crystal	symmetry	case	method	remark	result	experiment
TlI3	Pnma	-	r2SCAN+rVV10	-	m*h,∥c 0.73 m₀; mh* along a 1.3 m₀; hole eff. mass (b direction) 2.6 m₀	-
PtCu5	Cmmm	-	DFT-r2SCAN	metallic, and in good metals electrons carry most of the heat	bulk/shear modulus ratio 2.93; longitudinal wave velocity 4.74 km s⁻¹; sound velocity vT (shear mode) 2.30 km s⁻¹; mean sound velocity vm 2.58 km s⁻¹; Debye characteristic temperature 334 K; minimum lattice thermal conductivity κ_min 0.98 W/(m·K)	-
pyrochlore praseodymium zirconate	-	-	DFT-r2SCAN	-	average net Bader charge per Pr atom 2.25 e; average net Bader charge per Zr atom 2.69 e; average net Bader charge per O atom -1.41 e	-
Ni3Ga7	Im-3m	holes	HSE06 + SOC	-	highest power factor normalised by the relaxation time at room temperature 0.096 ×10¹⁰ W/(m K² s)	-
intermetallic La₃Mg₃PdIn₂	P-62m, No. 189	-	DFT-r2SCAN	-	bandwidth of hyperbolic dispersion 0.00 eV; mean imaginary part of the interband dielectric function from 800 to 2500 nm 34	-
strontium tetraborate	Pmn2₁, No. 31	-	DFT-r2SCAN	-	ρ 4.01 g/cc; energy above the lowest-energy combination of other phases -24 meV atom⁻¹; cohesion energy 6.69 eV/atom	density 4 g/cm³
magnesium germanium nitride	R-3m, No. 166	-	HSE06@PBE	-	theoretical minimum vertical band gap 4.111 eV	MgGeN2 (Pna21): band gap 4.28 eV (film, optical transmittance)
Mn2Fe	I4/mmm	-	DFT-r2SCAN	-	worst-axis ρ0λ 13.5 ×10⁻¹⁶ Ω m²	-
TiNbAs	Pnma	-	DFT-r2SCAN	-	Ti-3d N(EF) per eV per Ti atom 0.85; Nb-4d N(EF) per eV per Nb atom 0.46; As-4s N(EF) per eV per As atom 0.009; As-4p N(EF) per eV per As atom 0.072	-
vanadium chromium silicide VCr₂Si	Ama2, No. 40	-	DFT-r2SCAN	-	net magnetization 0.00 μB/atom	-
rubidium thallium manganese bromide Rb₃TlMn₂Br₉	P-3m1, No. 164	-	r2SCAN+U+rVV10	-	main component Vzz of the EFG tensor at Tl -1.96 ×10²¹ V/m²; η of the EFG at Tl 0.00; main component Vzz of the EFG tensor at Mn 0.08 ×10²¹ V/m²; η of the EFG at Mn 0.00; abs(CQ) for Mn 0.655 MHz; highest-frequency Mn NQR line 0.196 MHz	-
ZrPdIn	P-62m	-	DFT-r2SCAN	-	main component Vzz of the EFG tensor at Zr 2.95 ×10²¹ V/m²; η of the EFG at Zr 0.00; abs(CQ) for Zr 12.5 MHz; highest-frequency Zr NQR line 3.76 MHz; main component Vzz of the EFG tensor at In 5.58 ×10²¹ V/m²; η of the EFG at In 0.79	-
silver cobalt chloride AgCoCl₃	C2/c, No. 15	-	r2SCAN+U+rVV10 shifted to the HSE06 gap	-	long-wavelength refractive index 1.87; high-frequency relative permittivity 3.49; n(589 nm) 1.91; birefringence in the long-wavelength limit 0.035; Δn at 589 nm 0.047; Abbe no. 24	-
scandium silicide Sc₅Si₃	P6₃/mcm, No. 193	S interstitial defect (Sᵢ)	DFT-r2SCAN	-	binding energy for single-S insertion 3.72 eV; relaxation volume Ω_rel of an interstitial sulfur atom 10.0 Å³; M_tot(host cell + one S atom) − M_tot(host cell) 0.00 Bohr magnetons	-
intermetallic Mg₄Zn₂Al	R-3m, No. 166	-	DFT-r2SCAN	-	average net Bader charge per Mg atom 1.45 e; average net Bader charge per Zn atom -2.25 e; average net Bader charge per Al atom -1.30 e	-
rubidium nickel oxide Rb₈Ni₃O₈	C2/m, No. 12	-	r2SCAN+U	-	theoretical Eg 1.52 eV	-
Cs₂TaF₂Br₄(110) slab	C2/m, No. 12	slab thickness = 12.2 Å	r2SCAN+rVV10+SOC	-	surface formation energy 0.14 J/m²	-
Na2CrIr2S6	C2/m	-	DFT-r2SCAN	-	worst-axis ρ0λ 81.7 ×10⁻¹⁶ Ω m²; current spin polarization 76 %	-
scheelite-type potassium tetraoxotechnetate(VII)	-	N substitutional on O (N(O)), at the allowed chemical potentials that minimize its formation energy	r2SCAN with HSE06 band edges	-	defect formation energy at the valence band maximum (q = +1) 1.35 eV; defect formation energy at the valence band maximum (q = 0) 3.22 eV; defect formation energy at the valence band maximum (q = -1) 6.62 eV	-
CuGeSiP3	Cm	-	DFT-HSE06	-	net magnetization 0.00 μB/atom	-
FeGeF₄	C2/c, No. 15	-	r2SCAN+U+rVV10	-	volume 13.9 Å3/atom	-
Cu2FeGeSe4	I-42m	-	DFT-r2SCAN	-	phonon cut-off frequency ν_max 273 cm-1; highest Γ-point LO phonon wavenumber 269 cm-1; average phonon wavenumber 154 cm-1; equivalent Debye temperature for the first phonon frequency moment 296 K; width of the largest phonon bandgap 7 cm-1; zero-point energy 28.7 meV atom⁻¹	-
CsHSi2O5	Pnma	-	DFT-r2SCAN	-	bulk/shear modulus ratio 2.17; longitudinal wave velocity 3.92 km s⁻¹; sound velocity vT (shear mode) 2.09 km s⁻¹; mean sound velocity vm 2.34 km s⁻¹; Debye characteristic temperature 278 K; minimum lattice thermal conductivity κ_min 0.72 W/(m·K)	-
Y6Si2Te3S	C2/m	-	r2SCAN+rVV10	-	K0 72 GPa	-
calcium tin arsenide Ca₅Sn₂As₆	Pbam, No. 55	-	r2SCAN+rVV10	-	elastic tensor component C11 63.9 GPa; elastic tensor component C12 55.6 GPa; elastic tensor component C13 23.9 GPa; elastic tensor component C22 66.6 GPa; elastic tensor component C23 28.1 GPa; elastic tensor component C33 110 GPa	-
calcium tin telluride CaSn₄Te₅	Immm, No. 71	-	r2SCAN shifted to the HSE06 gap + SOC	-	long-wavelength refractive index 5.47; high-frequency relative permittivity 29.9; n(589 nm) 3.46; birefringence in the long-wavelength limit 0.882; Δn at 589 nm 0.662; E_onset (direct absorption, α = 1/μm) 0.65 eV	-
magnesium aluminum selenide MgAl₂Se₄	R-3m, No. 166	T = 300 K	r2SCAN+rVV10	-	phononic part of the thermal conductivity for heat flow along the crystallographic a axis 16 W/(m·K); b-axis lattice thermal conductivity 16 W/(m·K); lattice part of the thermal conductivity along c 2.1 W/(m·K)	-
calcium zinc fluoride CaZn₃F₈	Cm, No. 8	-	DFT-r2SCAN	-	largest linear electro-optic coefficient 2.46 pm/V; maximum electro-optic figure of merit n³r 8.23 pm/V; max. EO figure of merit n³r/εr (εr parallel to the field) 0.89 pm/V	-
V₂OCl₄	C2/m, No. 12	-	r2SCAN+U+rVV10	-	ρ 3.07 g/cc; energy above the lowest-energy combination of other phases 8 meV atom⁻¹	-
lanthanum aluminum titanium sulfide La₃AlTiS₇	P6₃, No. 173	-	DFT-r2SCAN	-	elastic tensor component C11 95.3 GPa; elastic tensor component C12 37.4 GPa; elastic tensor component C13 44.7 GPa; elastic tensor component C33 88.5 GPa; elastic tensor component C44 37.0 GPa	-
intermetallic Zr₃Ru₂Ga₄	C2/m, No. 12	-	DFT-r2SCAN	-	interband ε2 at 0.5 eV 53; interband ε2 at 0.75 eV 38; interband ε2 at 1 eV 35; interband ε2 at 1.25 eV 31; interband ε2 at 1.5 eV 26; interband ε2 at 2 eV 22	-
intermetallic Ca₅Sn₃	I4/mcm, No. 140	-	DFT-r2SCAN	-	μ0M 0.028 T; spin polarization P at the Fermi energy -34 %	-